Calculated properties

Formula & Symmetry & Case & Functional & Cell volume per atom [Å3/atom] & measured \\
\hline
Ti3Te4 & P6_3/m, hexagonal & - & r2SCAN+rVV10 & 26.5 & - \\
NaLi3H4 & Pm-3m & - & MS2 & 9.5 & - \\
V2MoI6 & P-31m, trigonal & - & r2SCAN+U+rVV10 & 32.6 & - \\
CaCo12B6 & R-3m, rhombohedral & - & DFT (r2SCAN) & 9.8 & - \\
12R-lead(II) iodide & - & - & rev-vdW-DF2 & 42.5 & volume = 41.84 Å³/atom (diffraction) \\
CsGeSe3 & C2/c, monoclinic & - & r2SCAN+rVV10 & 33.6 & CsGeSe3 (Pna21): volume = 34.02 Å³/atom (293 K, diffraction) \\
Li2CdCl4 & Cm, monoclinic & - & r2SCAN+rVV10 & 21.7 & - \\
KNO2 & Cm & - & r2SCAN+rVV10 & 17.2 & volume = 18.41 Å³/atom (diffraction) \\
zinc-blende CdTe & F-43m & +2.4% uniaxial strain along [110] & PBEsol+D3 & 33.0 & unstrained CdTe (F-43m): volume = 34.01 Å³/atom (diffraction) \\
LiV2F6 & R3, rhombohedral & - & r2SCAN+U & 11.7 & - \\
cubic diamond (carbon) & - & at 4 GPa & DFT (PBEsol) & 5.6 & C (Fd-3m) at ambient pressure: volume = 5.67 Å³/atom (323 K, diffraction) \\
CsSnIBr2 & P4/mbm, tetragonal & - & r2SCAN+rVV10 & 40.0 & - \\
UNi2Ge2 & I4/mmm, tetragonal & - & DFT (PBEsol) & 15.4 & volume = 15.96 Å³/atom (diffraction) \\
BiSiTe3 & R-3, rhombohedral & - & r2SCAN+rVV10 & 33.6 & - \\
D022 niobium trialuminide & - & uniaxial strain ∥ [110]: +2% & PET-MAD-S 1.6 (machine-learned potential) & 16.0 & - \\
K2NiBr4 & I4/mmm & - & r2SCAN+rVV10 & 29.3 & - \\